Computed values

| Compound | Symmetry | Case | Theory | Remark | Result | experiment |
|---|---|---|---|---|---|---|
| CuZnGe₂O₆ | C2/c | - | DFT (r2SCAN) | - | energy above hull (E_hull) 62 meV/atom; cohesion energy 4.54 eV atom⁻¹; density ρ 5.43 g/cm³ | - |
| MgSeO₃ | R-3 | - | DFT (r2SCAN) | - | bulk modulus B_0 74 GPa | - |
| LiSr₂ReN₄ | P2₁/m | - | hybrid DFT (HSE06) | - | ε_∞ 4.71; index of refraction (n) 2.17; n_max − n_min 0.022; electronic zero-frequency reflectivity R(0) 0.136; α_el 15.7 Å³ per formula unit | - |
| BaMn₂P₂ | I4/mmm | - | DFT (PBEsol) | - | bulk modulus B_0 95 GPa | - |
| WCr₂Ga | P4/mmm | - | DFT (r2SCAN) | - | main component V_zz of the EFG tensor at W 17.2 ×10²¹ V/m²; EFG asymmetry parameter η at the W site 0.00; main component V_zz of the EFG tensor at Cr -3.23 ×10²¹ V/m²; EFG asymmetry parameter η at the Cr site 0.00; abs(C_Q) for Cr 11.7 MHz; frequency of the uppermost Cr NQR line 5.86 MHz | - |
| RbInHfCl₆ | P-31c | - | r²SCAN+rVV10 | - | Cl 3p PDOS per atom integrated over occupied states 5.5; normalized first moment of the occupied Cl 3p projected density of states about the VBM -2.56 eV | - |
| CuGaSe₂(101) [I-42d] on top of ZnWO₄(010) [P2/c] | - | - | r²SCAN+rVV10 with HSE06 band edges | - | E_v(CuGaSe₂) - E_v(ZnWO₄) 2.65 eV; E_c(CuGaSe₂) - E_c(ZnWO₄) -0.338 eV | - |
| Ca4Sb2O | P21/m | - | r²SCAN+rVV10 | - | nearest-neighbour bond length d(Ca–O) 2.14 Å; nearest-neighbour bond length d(Ca–Sb) 3.06 Å | - |
| BaPt₄Ga₆ | P-6m2 | - | DFT (r2SCAN) | - | nearest-neighbour bond length d(Pt–Ga) 2.57 Å; nearest-neighbour bond length d(Ba–Ga) 3.30 Å | - |
| RbLiCuF₆ | Imma | - | r²SCAN shifted to the HSE06 gap | - | n_a(589 nm) 0.59; refractive index n along [010] at λ = 589 nm 0.69; refractive index for 589 nm light polarised parallel to the c-axis 1.25 | - |
| Ca₂Pt₂As | Immm | - | DFT (r2SCAN) | - | Fermi-level DOS projected onto Ca 3d orbitals (per eV per Ca atom) 0.095; Fermi-level DOS projected onto Pt 5d orbitals (per eV per Pt atom) 0.12; Fermi-level DOS projected onto As 4s orbitals (per eV per As atom) 0.052; Fermi-level DOS projected onto As 4p orbitals (per eV per As atom) 0.17 | - |
| NbRuPdCu | Pmmm | - | PBEsol+DMFT | - | largest persistent d-electron local moment in the paramagnet 0.096 μ_B; maximum instantaneous local moment of a d shell 1.723 μ_B; ratio of the quasiparticle effective mass to the band mass 1.099 | - |
| Mg(BF4)2 | C2/m | - | r²SCAN+rVV10 shifted to the HSE06 gap | - | refractive index n along [010] at λ = 589 nm 1.34; n(589 nm) at 36° from c 1.34; n (λ = 589 nm, E at 25° to a) 1.36 | - |
| NbVIr2O8 | Immm | - | TM | - | near-Fermi-level density of states (DOS, window half-width ≈ 0.4 eV) 0.356 states/eV per atom; spin polarization near the Fermi level 19.69 %; maximum local spin moment 1.081 μ_B | - |
| L21 HfNi₂Al | - | - | DFT (r2SCAN) | - | a 6.042 Å; density ρ 9.723 g/cm³; avg. NN distance r_NN 2.616 Å | a = 6.08 Å |
| HfIn₂ | Cmcm | - | DFT (r2SCAN) | - | Hf 5d PDOS per atom integrated over occupied states 3.1; barycentre of the filled part of the Hf 5d band referenced to the Fermi energy -1.79 eV; In 5s PDOS per atom integrated over occupied states 1.0; barycentre of the filled part of the In 5s band referenced to the Fermi energy -5.67 eV; In 5p PDOS per atom integrated over occupied states 2.1; barycentre of the filled part of the In 5p band referenced to the Fermi energy -3.17 eV | - |
| Zr₃Ge | P4₂/n | dilute-limit Ti incorporation | DFT (r2SCAN) | it replaces Zr | enthalpy of solution at saturation 0.27 eV; volume change -4.6 Å³ per solute atom; magnetic moment of the solute atom 0.8 μ_B | - |
| K2PbCrCl6 | P-1 | - | r²SCAN+U+rVV10 shifted to the HSE06 gap | - | long-wavelength refractive index 1.79; ε_∞ 3.21; refractive index at 589 nm 1.83; optical birefringence (λ → ∞) 0.049; Δn(589 nm) 0.062; Abbe no. 23 | - |
| MgSnSi2O6 | R3 | sheet, 2 layers | SevenNet-l3i5+D3(BJ) (machine-learned potential) | - | cleaving energy 0.32 J/m² | - |
| CaHN | Ama2 | - | DFT (r2SCAN) | - | highest Γ-point phonon frequency of the simulation cell 3281 cm⁻¹ | - |
| GeSbTe₃ | R3m | - | r²SCAN+rVV10 | - | density of states at the Fermi level with spin-orbit coupling 0.53 per eV per atom | - |
| kesterite Ag₂ZnSiSe₄ | - | - | DFT (r2SCAN) | - | powder d_eff 23.5 pm/V; maximum SHG coefficient d for parallel pump and harmonic polarizations 32.1 pm/V; nonlinear optical Miller delta δ_M 0.106 pm/V | - |
| Sr2TaN3 | C2/c | - | DFT (r2SCAN) | - | average electron effective mass 1.70 m₀ | - |
| monolayer WSeTe stacked on monolayer ZrSeS | - | - | r²SCAN+rVV10 with HSE06 band edges | unreliable, as it has next to no gap | E_c(WSeTe) - E_c(ZrSeS) 1.38 eV | - |